chalcopyrite AlAgSe<sub>2</sub>, Va<sub>Ag</sub>, at the chemical potential limit most favorable to the defect by r2SCAN with HSE06 band edges -> defect formation energy at mid-gap -0.09 eV
rhombohedral Ta<sub>3</sub>C<sub>2</sub> (#167) by r2SCAN meta-GGA -> absorption cross section per particle volume (C<sub>abs</sub>/V) for a small sphere immersed in water, 400 to 700 nm 13 μm²/μm³, absorption cross section per particle volume (C<sub>abs</sub>/V) for a small sphere immersed in water, 700 to 1350 nm 4.3 μm²/μm³
orthorhombic InFeMgO<sub>4</sub> (#74) by r2SCAN+U -> average electron effective mass 15.00 mₑ
trigonal Pt<sub>2</sub>ZrSe<sub>4</sub>Te<sub>2</sub> (#156) by r2SCAN+rVV10+SOC -> calculated energy band gap 0.00 eV
orthorhombic Au<sub>2</sub>CuO<sub>4</sub> (#65) by r2SCAN meta-GGA -> atomic volume 14.3 A^3/atom
monoclinic AgP<sub>2</sub> (#14) by r2SCAN meta-GGA -> atomic volume 19.0 A^3/atom; vs measured: volume = 18.76 Å³/atom (diffraction)
tetragonal Al<sub>4</sub>CuPt<sub>5</sub> (#123) by PET-OMat-S (machine-learned potential) (remark: doubtful: the cell is unstable against strain in DFT) -> elastic stiffness constant C<sub>44</sub> 70.59 GPa, Poisson's ratio (Hill) 0.398
orthorhombic Al<sub>2</sub>GeO<sub>4</sub> (#40) by r2SCAN meta-GGA -> hole effective mass along [001] 2.1 mₑ, hole effective mass along the b axis 4.3 mₑ, hole effective mass along the a axis 6.6 mₑ